What is the electron affinity of bromine? It is 3.36 eV.

Krypton has no positive electron affinity: its atomic anion is unbound.